formula, space group, functional, remark, magnetic moment [μB/atom], observed
Zn2CoV2O8, Cmce, r²SCAN+U, the magnetic order is undecided, 0.23, -
SmCu2Ge2, I4/mmm, r2SCAN, 4f moments left out, 0.00, -
Zr6SiBr8Cl4, P-1, r2SCAN, -, 0.00, -
CaAu2Si2, I4/mmm, r2SCAN, -, 0.00, -
Sr2HgF8, Immm, r2SCAN, -, 0.00, -
Mn4CuGaC2, P-6m2, r2SCAN, -, 0.00, -
Pd5CuAu3In, C2/m, r2SCAN, -, 0.00, -
pyrite-type manganese ditelluride, -, B3LYP, in its own antiferromagnetic order, 0.00, -
CaYMn2O6, Pmn21, r²SCAN+U, -, 0.70, -
CoRu3, P-6m2, r2SCAN, -, 0.41, -
Rb2ZrTe3, P21/c, r²SCAN+rVV10, -, 0.00, -
europium diselenide, I4/mcm, LAK, -, 2.33, "saturation moment per atom = 2.333 μB (tetragonal, single crystal, in a saturating field, 2 K, isothermal magnetisation)"
FePd8In2, Immm, r2SCAN, -, 0.00, -
PtGaCrO6, P42nm, r2SCAN, -, 0.11, -
VNbO4, C2/c, LAK, -, 0.33, -
Mn2ZrTe4, P21/m, r²SCAN+rVV10, -, 0.00, -
copper(II) hexafluorozirconate, I4/m, PBEsol, -, 0.12, -
Co3Pd, Pmmn, LDA, -, 1.33, -
Zr2TiSi2, P4/mbm, r2SCAN, -, 0.00, -
neptunium trichloride, P63/m, r²SCAN+U, -, 1.00, -
Mg(VO)2(PO4)2·4H2O, I4/m, r²SCAN+U, -, 0.07, -
WSiO5, C2/c, r²SCANh, -, 0.00, -
Ga2GeO5, Pnnm, r²SCAN+rVV10, -, 0.00, -
Bi2SiTe5, P1, r²SCAN+rVV10, -, 0.00, -